Calculated properties

| formula | symmetry | system | theory | remark | result | experiment |
|---|---|---|---|---|---|---|
| Zr3Sn | I4/mmm, #139 | - | r2SCAN | - | atomic volume 22.6 Å3/atom | Zr3Sn (Pm-3n): volume = 22.31 Å³/atom (diffraction) |
| MoIrBe | Pnma, #62 | - | r2SCAN | - | heat of formation -0.35 eV per atom | - |
| Rb2CuVS4 | Fddd, #70 | - | r2SCAN+rVV10 | - | crystallographic density Dx 3.32 g/cm3; energy above the convex hull of competing phases -22 meV per atom; cohesive energy 4.09 eV per atom | - |
| hcp Cd | - | under 4 GPa | WC | doubtful: the cell's symmetry or starting geometry may have kept it from a lower structure | atomic volume 19.4 Å3/atom | Cd (P63/mmc) at ambient pressure: volume = 21.59 Å³/atom (diffraction) |
| ScZrAu2 | Pm, #6 | - | r2SCAN | - | atomic volume 20.2 Å3/atom | - |
| KCu4Te4 | P-6m2 | - | r2SCAN | - | crystallographic density Dx 5.70 g/cm3; energy above the convex hull of competing phases 41 meV per atom; cohesive energy 3.11 eV per atom; D(EF) 0.24 per eV per atom | - |
| B2NP | Amm2 | -4.5% uniaxial strain along [100] | PBE+D3(BJ) | - | calculated electronic band gap 0.00 eV | - |
| anatase TiO2 | - | under 7.5 GPa | revPBE | - | electron effective mass m* 0.55 m0 | TiO2 (anatase, I41/amd) at ambient pressure: electron mass = 1 m_e (smallest effective mass, slightly oxygen-deficient) |
| Mn3HF5 | Pmn21, #31 | - | r2SCAN+U | - | atomic volume 12.7 Å3/atom | - |
| cubic LaH2 | - | (001) biaxial strain, ε∥ = +1%, ε⊥ = 0 | r2SCAN | - | min. optical phonon freq. at Γ (imag. as negative) 786.5 cm⁻¹; basal-plane resistivity due to electron-phonon scattering at 300 K 23.05 μΩ-cm; phonon resistivity ρph parallel to c at T = 300 K 22.40 μΩ-cm; e-ph coupling constant 0.265; electron mean free path at 300 K 7.812 nm | unstrained LaH2 (Fm-3m): resistivity = 30 μΩ cm (295 K) |
| W7Ti | Pm-3 | - | PBEsol | - | heat of formation 0.09 eV per atom | - |
| elpasolite Cs2NaLaCl6 | Fm-3m, #225 | - | r2SCAN+rVV10 | - | lowest optic-mode frequency ω_opt,min -31 cm⁻¹; maximum vibrational wavenumber 295 cm⁻¹ | - |
| zinc-blende AlAs | F-43m, #216 | (111) biaxial strain, ε = -0.8% | r2SCAN | - | calculated electronic band gap 1.75 eV | unstrained AlAs (F-43m): band gap = 2.16 eV (approximate) |
| BaCaMn2As4 | Pmn21, #31 | - | r2SCAN | - | crystallographic density Dx 5.20 g/cm3; energy above the convex hull of competing phases 27 meV per atom; cohesive energy 3.68 eV per atom | - |
| KHg2-type SrAl2 | - | - | PBEsol | - | ratio of the largest to the smallest principal resistivity 2.35; electron-phonon resistivity at 300 K along the direction of highest conductivity 19.18 μΩ-cm; ρ(300 K) for 8 nm × 8 nm wire 43.8 μΩ-cm; Drude scattering time τ at 300 K 23.7 fs; unscreened plasma energy ħω_p calculated with the PBEsol functional 2.71 eV; phonon-limited electrical resistivity at 77 K from the Ziman formula 3.76 μΩ-cm | - |
| CaMgCo2O6 | C2/c, #15 | - | r2SCAN | - | heat of formation -1.87 eV per atom | - |